Calculations on Ca2NpVO6 [P21/c, No. 14] with r²SCAN+U yield an absolute local spin moment on Np including SOC of 1.76 μ_B, an absolute local spin moment on V including SOC of 1.48 μ_B and a total spin moment (SOC included) of 3.88 μB per formula unit. Calculations on La at the Sr position (La_Sr) in SrAg2SiS4 [I222, No. 23] (under the most favorable growth conditions for the defect) with r²SCAN with HSE06 band edges (remark: further charges may be stable) yield a ΔE_f(q = +1) with the Fermi energy at the VBM of 0.47 eV. Calculations on Rb3VF6 [C2/m, No. 12] with r²SCAN+U (remark: without LO-TO splitting) yield a highest Γ-point phonon frequency of 521 1/cm. Calculations on GdCoGa2 [Cmmm, No. 65] with r2SCAN yield an E_form of -0.5 eV per atom. Calculations on Ag8SiS6 [Pna21, No. 33] with rVV10 (remark: it relaxed far from the starting structure) yield a volume per atom of 21 Å3/atom. In experiments on it, the volume is 19.59 Å³/atom (diffraction). Calculations on Y4AlSe3 [Cmmm, No. 65] with r²SCAN+rVV10 yield a NN Y–Al separation of 2.87 Å and a NN Y–Se separation of 2.91 Å. Calculations on LaZrNi2P2 [P-3m1] with r2SCAN yield an average Bader volume of La of 21.1 Å^3, an average Bader volume of Zr of 13.4 Å^3, an average Bader volume of Ni of 14.2 Å^3 and an average Bader volume of P of 19.2 Å^3. With r2SCAN, we obtain for Ta3B2P [P63/mmc, No. 194] an average Bader volume of Ta of 12.4 Å^3, an average Bader volume of B of 12.2 Å^3 and an average Bader volume of P of 18.2 Å^3. Calculations on Ag7PbP3S12 [P21/c, No. 14] with PBEsol yield a calculated E_gap of 1.5 eV. As measured, Ag7PbP3S12 (monoclinic) has a band gap of 2.09 eV. Calculations on Ga on Hf's site next to Mg on Hf's site in HfZrO4 [Pc] (an ordered alloy) with PBE0 yield a binding energy ((Ga_Hf–Mg_Hf)^{-3} formed from Ga_Hf^{-1} + Mg_Hf^{-2}, positive = bound) of -0.19 eV. Calculations on C8H9NO2S [P-1, No. 2] with r²SCAN+rVV10 yield an elastic tensor component C11 of 37.0 GPa, an elastic tensor component C12 of 15.2 GPa, an elastic tensor component C13 of 15.5 GPa, an elastic tensor component C22 of 25.4 GPa, an elastic tensor component C23 of 16.5 GPa and an elastic tensor component C33 of 28.0 GPa. Calculations on MnCu8Zn2 [P-1, No. 2] with r2SCAN yield an elastic tensor component C44 of 53.4 GPa, an elastic tensor component C55 of 63.5 GPa, an elastic tensor component C66 of 48.5 GPa, an elastic tensor component C14 of 3.3 GPa, an elastic tensor component C15 of 7.2 GPa and an elastic tensor component C16 of -26.6 GPa. Calculations on Ag7Te3Se [Cm, No. 8] with r²SCAN+rVV10 yield an E_form of 0.0 eV per atom. With HSE06, we obtain for Ca2Cu2Cr2TeS5 [Pm, No. 6] an E_form of -1.1 eV per atom. With r2SCAN, we obtain for Ti2VIr [P42/mmc, No. 131] a ρλ product along the least favorable axis of 16.2 ×10⁻¹⁶ Ω m². With r²SCAN+rVV10, we obtain for the (110) surface of Sr5Sn2P6 [Pbam] (ending in Sr over P, Sr and SnP2, from the bulk band edges) a surface electron affinity (EA) of 1.6 eV. With PBEsol, we obtain for Zn7S2Se2Te3 [C2/m] a minimum optical phonon frequency ω_min at the Γ point (imaginary modes negative) of -62.60 1/cm. Calculations on Cs2CeFe2O6 [R-3m, No. 166] with r²SCAN+U yield an average Cs Bader charge of 0.85 e, an average Ce Bader charge of 2.43 e, an average Fe Bader charge of 1.68 e and an average O Bader charge of -1.25 e. Calculations on AsPO5 [P41212, No. 92] with r2SCAN yield a theoretical density of 4.04 g/cm^3, a signed distance to the hull of all other phases (positive above) of 213 meV/atom and a cohesive energy per atom of 4.45 eV per atom. With r²SCAN+rVV10, we obtain for a Zn(0001) coating on W-terminated WC(0001) an ideal work of separation of 2.95 J/m², a W_adh (upper limit 2 × metal surface energy) of 1.15 J/m², an angle of contact of 0 degrees and an equilibrium interfacial distance d_0 of 2.26 Å. With r²SCAN+rVV10, we obtain for Ag(O2)F2 [C2/m, No. 12] an energy above the ground-state hull of 58 meV/atom, a cohesive energy per atom of 2.90 eV per atom and a theoretical density of 4.02 g/cm^3. With PBEsol, we obtain for Cs2PbI2At2 [I4/mmm, No. 139] (at p = 1.5 GPa) an average electronic part of the relative permittivity of 5.341 and a mean long-wavelength refractive index of 2.311. With r2SCAN, we obtain for Mg3Rh2Pd [Cmmm, No. 65] an unscreened Drude plasma energy of 5.82 eV, a minimum Drude plasma frequency over polarization directions of 5.59 eV, an energy of the lowest plasmon mode of 14.99 eV, a −ε_1/ε_2 at 633 nm of 0.38, a solar absorptance α_s (opaque) of 36 % and a visible transmittance T_vis at a film thickness of 10 nm of 28 %. Calculations on K at the Ba position (K_Ba) in BaHf(BO3)2 [R-3c, No. 167] with r²SCAN with HSE06 band edges (remark: further charges may be stable) yield a N_unpaired (q = 0) of 1 and a N_unpaired (q = -1) of 0.00. Calculations on Ca5As5P3 [Cm, No. 8] with r2SCAN yield an E_form of -1.0 eV per atom. With r2SCAN, we obtain for a neutral Al-site vacancy (V_Al) in beta-Mn-type Mo3Al2C (Al-rich) a change in total magnetization of 0.0 μ_B. Calculations on BaInSiH [P3m1, No. 156] with r2SCAN yield a calculated E_gap of 0.8 eV. Calculations on SrAgSi3 [I4mm] with PBEsol yield a minimum optical phonon frequency ω_min at the Γ point (imaginary modes negative) of 104.2 1/cm. With r²SCAN+rVV10, we obtain for Mn3PS8 [R-3m] (at 300 K) a phonon thermal conductivity in the a direction inside one 100 nm grain of 24 W/mK, a b-axis κ_ph within one 100 nm crystallite of 24 W/mK and a grain-interior phonon thermal conductivity parallel to c at 100 nm grain size of 1.3 W/mK. With r²SCAN+SOC, we obtain for ZrTiAs [I4/mmm, No. 139] (at p = 5 GPa) a volume per atom of 17 Å3/atom. With HSE06, we obtain for Rb2La2IrO7 [R-3c, No. 167] a calculated E_gap of 2.2 eV. Calculations on electrons in Bi3AsS6 [P21/m, No. 11] with HSE06 + SOC yield a S at carrier concentration 1e+18 cm⁻³ and T = 600 K of -523 μV K⁻¹, a S at carrier concentration 1e+19 cm⁻³ and T = 600 K of -326 μV K⁻¹, a S at carrier concentration 1e+20 cm⁻³ and T = 600 K of -140 μV K⁻¹ and a S at carrier concentration 1e+21 cm⁻³ and T = 600 K of -30 μV K⁻¹.